Crystal & Space group & observed & Theory & Bulk elastic modulus [GPa] \\
\hline
Mg$_3$SeS$_2$ & Cc, monoclinic & - & r2SCAN+rVV10 & 57 \\
Bi$_5$Se$_5$S$_2$ & C2/m, monoclinic & - & r2SCAN+rVV10 & 40 \\
Al$_5$AsSb$_4$ & I$\bar{4}$m2, tetragonal & - & DFT-PBEsol & 57 \\
TiMn3Si8B48 & P1 & - & DFT-r2SCAN & 174 \\
PbGe$_2$O$_6$ & P321, trigonal & - & DFT-r2SCAN & 202 \\
Ag2MgSnCl6 & R3 & - & PBE0 & 38 \\
BaThS$_3$ & Pnma, orthorhombic & - & DFT-r2SCAN & 67 \\
RbSrBr$_3$ & Pnma, orthorhombic & - & DFT-r2SCAN & 17 \\
CaPdF$_6$ & P$\bar{3}$1c, trigonal & - & DFT-r2SCAN & 26 \\
Y2TeS & R3m & - & DFT-PBEsol & 83 \\
Na$_2$S$_4$O$_6$·2H$_2$O & C2, monoclinic & - & DFT-r2SCAN & 19 \\
HfB$_2$O$_5$ & Pbcn, orthorhombic & HfB2O5 (P21/c): bulk modulus 223 GPa (single crystal, synchrotron single-crystal X-ray diffraction in a diamond anvil cell) & DFT-r2SCAN & 83 \\
Ca$_4$Ti$_4$GeSi$_3$O$_{20}$ & P1, triclinic & - & DFT-r2SCAN & 129 \\
magnesium silicon nitride (MgSiN$_2$) & R$\bar{3}$m, rhombohedral & MgSiN2 (Pna21): bulk modulus 184 GPa (powder) & DFT-r2SCAN & 245 \\
yttrium scandate (YScO$_3$) & Imma, orthorhombic & - & DFT-r2SCAN & 167 \\
C17H17NO4Zn & C2 & - & r2SCAN+rVV10 & 12 \\